Computed values

compound  space group  case  method  remark  highest phonon wavenumber at q = 0 (without LO–TO splitting) [cm^-1]  experiment
As2 S1 Se2  C2/m  -  r2SCAN+rVV10  without LO-TO splitting  328  -
S1 Sc2  P-3m1  +1.2% axial strain in the [1-100] direction  DFT (r2SCAN)  without LO-TO splitting  333  -
Pt2Mo-type VNi2  Immm  +3% uniaxial strain along [001], other dimensions held  hybrid DFT (HSE06)  without LO-TO splitting  269  -
LaAgTe  P4/nmm  -  PET-MAD-S 1.6 (machine-learned potential)  without LO-TO splitting  134  -
Gd2 O7 V2  C2  -  r2SCAN+U  has imaginary modes; without LO-TO splitting  789  -
AuCuZn2  Pmmn  -2.4% biaxial strain in the (001) plane  PET-OMat-S (machine-learned potential)  without LO-TO splitting  213  -
Co4 Pt1  Immm  -  EAM (force field)  without LO-TO splitting  291  -
Mo2SSe2Te  Pm  +1% biaxial strain in the (001) plane  SevenNet-l3i5+D3(BJ) (machine-learned potential)  without LO-TO splitting  365  -
In1 N1 Sr1  P4/nmm  -  MACE-MPA-0 (machine-learned potential)  without LO-TO splitting  545  -
As1 Ca2 Fe1 O6  P4mm  -  r2SCAN+U  has imaginary modes; without LO-TO splitting  815  -
Bi6 Ca1 In3 Sr2  C2/m  sheared by +4.5% between the [001] and [010] axes  DFT (r2SCAN)  without LO-TO splitting  155  -
GaN  P63/mmc  -  DFT-PBEsol  without LO-TO splitting  595  GaN (F-43m): highest zone-centre phonon = 552 cm⁻¹